DFT results

DFT (r2SCAN) run on alpha-As2Cu3O8 (space group No. 14) finished: density of states effective mass for electrons = 14 m₀, effective density of states in the conduction band at 300 K = 1.3e+21 per cm³, gap to the next-higher conduction band in the same spin channel = 0.08 eV, effective mass of a hole (m*h) = 6.8 m₀, hole density-of-states effective mass = 6.0 m₀, valence-band effective DOS at 300 K = 3.7e+20 per cm³
DFT (PBE) run on lawsonite (CaAl2Si2O7(OH)2·H2O) (space group No. 63) finished: formation enthalpy = -2.3 eV per atom; vs observed: formation enthalpy -4846.4 kJ/mol for CaAl2Si2O7(OH)2(H2O) (lawsonite, 298.15 K)
DFT (r2SCAN) run on CaCrGe3 (space group P63/mmc) finished: reflectivity for light of wavelength 450 nm = 54 %, reflectivity for light of wavelength 550 nm = 55 %, reflectivity for light of wavelength 633 nm = 54 %, reflectivity for light of wavelength 650 nm = 55 %
DFT (r2SCAN) run on Ba2BiSn6 (space group No. 164) finished: bare intraband plasma frequency ħω_p = 4.21 eV, lowest unscreened intraband plasma energy over electric-field directions = 3.18 eV, energy of the lowest plasmon mode = 11.21 eV, negative of the ratio of the real to the imaginary part of the permittivity at 633 nm = 0.39, αs (opaque sample) = 34 %, fraction of daylight transmitted by a 10-nm-thick film = 23 %
r2SCAN+rVV10 run on Ta(100) (Im-3m) grown on NaBr(100) (Fm-3m) finished: shortest interatomic distance across the interface = 2.92 Å, interface dipole (ID) = 1.55 eV
DFT (r2SCAN) run on NbV5 (space group No. 12) finished: average DOS within approximately ±0.4 eV of the Fermi level = 1.521 states/eV per atom
r2SCAN+rVV10 run on Ba3Bi4Zn2 (space group No. 12) finished: theoretical fundamental gap including spin–orbit effects = 0.00 eV
DFT (r2SCAN) run on PdPtTeO6 (space group P-31c) finished: spacing between the uppermost valence band and the next one of like spin = 0.00 eV
hybrid DFT (HSE06) run on O3PbSn (space group No. 12), at 6 gigapascals finished: theoretical minimum direct energy gap = 2.904 eV; vs observed: O3PbSn (Fd-3m) at ambient pressure: band gap 2.8 eV (powder, UV-vis diffuse reflectance)
DFT (r2SCAN) run on MnN4NiTi2 (space group No. 123) finished: crystal density = 5.93 g/cc, energy relative to competing phases = 51 meV per atom, cohesive energy = 5.64 eV per atom, N(EF) = 0.29 per eV per atom
DFT (r2SCAN) run on O4Rb2Se (space group No. 62) finished: modulus of rigidity = 13.4 GPa, Young's modulus = 34.5 GPa, Poisson's ratio = 0.29, crystal density = 3.93 g/cc, bulk modulus (K) = 27.1 GPa, universal anisotropy index A^U = 0.21; vs observed: density 3.9 g/cm³ (rhombic)
DFT (r2SCAN) run on B8NaY(311) surface (space group No. 65) finished: vacuum work function = 4.2 eV
DFT (r2SCAN) run on PdTaV (space group No. 129) finished: Ta 5d projected DOS at the Fermi level (states/eV per Ta atom) = 0.79, V 3d projected DOS at the Fermi level (states/eV per V atom) = 1.13, Pd 4d projected DOS at the Fermi level (states/eV per Pd atom) = 0.22
DFT (r2SCAN) run on Ba2MgGa2P4 (space group C2/m) finished: NN Ga–P separation = 2.31 Å, NN Mg–P separation = 2.69 Å, NN Ba–P separation = 3.29 Å
DFT (r2SCAN) run on Mg2PSe (space group Cm) finished: average net Bader charge per Mg atom = 1.63 e, average net Bader charge per P atom = -1.62 e, average net Bader charge per Se atom = -1.65 e
DFT (PBEsol) run on CuNi2Sb, slab model of the (110) surface, about 10 Å thick, with silver in place of the outermost copper finished: average nearest-neighbour interatomic distance = 2.498 Å, out-of-plane distance between the outermost atoms = 8.987 Å, nearest-neighbour separation between a substitutional atom and the host film = 2.709 Å
first-order quasi-harmonic phonons in HSE06 (with r2SCAN's k-mesh correction) run on AlInO6Zn3 (space group No. 160) finished: absolute ratio of negative- to positive-Grüneisen mode contributions to thermal expansion at 300 K (HSE06) = 7 %
r2SCAN+rVV10 run on P21 AsS2(100) on R-3c Al2O3(0001) finished: interfacial work of separation = 0.672 J/m^2, shortest interatomic distance across the interface = 1.93 Å, interface dipole (ID) = -0.0391 eV
LDA (VWN) run on Sr2Sc2O5 (space group P4/mmm) (remark: doubtful) finished: hole effective mass mh* harmonically averaged over directions = 1.152 m₀
DFT (r2SCAN) run on FePt3 (space group No. 59) finished: EFG tensor eigenvalue Vzz for Fe = -1.75 ×10²¹ V/m², (Vxx − Vyy)/Vzz at the Fe site = 0.48
hybrid DFT (HSE06) run on GaO (space group No. 71) finished: formation enthalpy = -1.6 eV per atom
r2SCAN+rVV10 run on Al(111) on MgO(001) (rock salt structure) (remark: this method failed a lab check: a work of adhesion's change between two substrates) finished: interfacial work of separation = 0.56 J/m^2, adhesion work (no more than twice the surface energy of the metal) = 0.56 J/m^2, Young's contact angle = 117 deg
DFT (r2SCAN) run on Au2Pd4Zn3 (space group No. 12) finished: Pd 4d projected DOS at the Fermi level (states/eV per Pd atom) = 0.24, Au 5d projected DOS at the Fermi level (states/eV per Au atom) = 0.082, Zn 3d projected DOS at the Fermi level (states/eV per Zn atom) = 0.008
DFT (PBEsol) run on Ti3S (space group P6322) (remark: doubtful: the average over energy may be far from the value at the Fermi level itself, and can even change the other way) finished: average DOS within approximately ±0.2 eV of the Fermi level = 0.686 states/eV per atom
PBE0 run on F4H2Hg (space group No. 12), at 3 gigapascals finished: theoretical band gap = 5.0 eV
r2SCAN + spin-orbit coupling run on Ba2ScInS5 (space group Cmc21), electrons finished: maximum power factor per unit relaxation time (PF/τ) at 300 K = 4.7 ×10¹⁰ W/(m K² s), maximum power factor per unit relaxation time (PF/τ) at 600 K = 13 ×10¹⁰ W/(m K² s), maximum power factor per unit relaxation time (PF/τ) at 900 K = 21 ×10¹⁰ W/(m K² s)
G0W0 from r2SCAN run on F23H9K3O3SrV3 (space group No. 143), start: r²SCAN finished: smallest direct quasiparticle gap from G0W0 on top of r2SCAN = 8.18 eV, difference between the direct and fundamental band gaps (G0W0 from r2SCAN) = 0.00 eV
DFT (r2SCAN) run on GaN4SrZr2 (space group No. 63) finished: ε″ (interband, 0.5 eV) = 4.6, ε″ (interband, 0.75 eV) = 2.3, ε″ (interband, 1 eV) = 1.5, ε″ (interband, 1.25 eV) = 1.0, ε″ (interband, 1.5 eV) = 0.84, ε″ (interband, 2 eV) = 2.4
DFT (r2SCAN) run on CoLaZn (space group No. 12) finished: ħω_p = 2.03 eV, rms band velocity at the Fermi level = 2.20 ×10⁵ m/s, product of resistivity and mean free path = 28.2 ×10⁻¹⁶ Ω m², minimum plasma energy ħω_p = 1.52 eV, largest principal value of ωp = 2.32 eV, ρλ along the most favorable axis = 21.1 ×10⁻¹⁶ Ω m²
r2SCAN+rVV10 run on R32 Ni3S2(21-31) on I4/mmm Ba4As2O(101), fit 2 (remark: this method failed a lab check: work of separation) finished: interfacial work of separation = 1.06 J/m^2
DFT (PBEsol) run on ordered CdSe0.5S0.5 (space group No. 65) (remark: doubtful) finished: total (electronic + ionic) dielectric constant = 10
r2SCAN+rVV10 run on AlCs3P2(100) surface (space group No. 14), terminated by Cs over Cs and Cs and, on the other side, terminated by Cs over Cs and P finished: average surface energy of the two slab faces = 0.33 J/m^2, filled surface-state level above Ev = 0.27 eV, unoccupied surface-state position below the conduction band edge = 0.36 eV, mean tensile surface stress τ (in-plane average) = 0.3 N/m